Simulation summary

| Crystal | Space group | System | Method | Remark | Result | observed |
|---|---|---|---|---|---|---|
| HfTiN₂ | P-6m2, #187 | - | GGA-PBEsol | - | C13 126.0 GPa; C33 610.8 GPa; C44 109.8 GPa; polarization-averaged intraband plasma energy 4.345 eV; Drude plasma frequency for light polarized in the basal plane 3.398 eV; unscreened plasma frequency along c 5.791 eV | - |
| K₃BiBr₆ | P2₁/c, #14 | - | HSE | - | calculated electronic band gap 4.44 eV | - |
| MgSn(BO3)2 | R-3 | - | HSE | - | calculated lowest direct bandgap 5.93 eV | - |
| VSe | P63/mmc | double counting: following, kelvin: 600 | PBEsol+DMFT at 600 K, paramagnetic | - | PM-state E_gap (DMFT) 0.8 eV; max. long-lived local moment m_z (DMFT, PM phase) 2.9 μ_B; maximum DMFT instantaneous local moment √⟨m_z²⟩ 3.05 μ_B | - |
| (100) MnFeB₂ surface | Pmn2₁, #31 | thickness t = 5.9 Å | GGA-PBEsol | - | vacuum work function 4.81 eV | - |
| PdCrO2 | C2/m | -1.5% uniaxial strain along [010] | PET-OMat-S (machine-learned potential) | doubtful: it relaxed to a cell whose proportions differ from the given one's by over 8% | strain energy 1.583 meV per atom; σ_uniaxial (tensile > 0) -2.889 GPa | - |
| thorium oxysulfide (ThOS) | P4/nmm, #129 | - | r2SCAN+rVV10 | - | volume per atom 17.7 Å^3/atom | volume = 17.66 Å³/atom (diffraction) |
| TiSnS₄ | P2/m, #10 | two-dimensional crystal, 2 layers thick | PBE+D3(BJ) | - | cleavage energy 0.42 J/m2 | - |
| (001) CoFe surface | P2/c, #13 | thickness t = 8.0 Å | GGA-PBE | doubtful: it includes the strain energy of another functional's geometry | γ_surf 2.85 J/m2 | - |
| Sr₂Rh₄IrB₄ | Fmmm, #69 | - | r2SCAN with the coupling to phonons | - | Sommerfeld constant γ from r2SCAN 16.97 mJ/(mol K²) | - |
| NbV2B6 | R-3m | - | GGA-PBEsol | - | longitudinal sound speed in the polycrystalline material 10.22 km s⁻¹; polycrystalline shear wave velocity 6.337 km s⁻¹; Debye temperature from elastic constants 1031 K | - |
| Pt₄Al₅Si₃ | P-43m, #215 | wavelength: 532, thickness: 10 | GGA-PBEsol | - | CIELAB yellow-blue coordinate b* 19; CIELAB chroma 35; solar absorptance α_s (flat surface) 30 %; T_vis (daylight, 10 nm thick film) 67 %; hyperbolic bandwidth 0.00 eV; difference in reflectivity between polarization directions at a wavelength of 532 nm 0 points | - |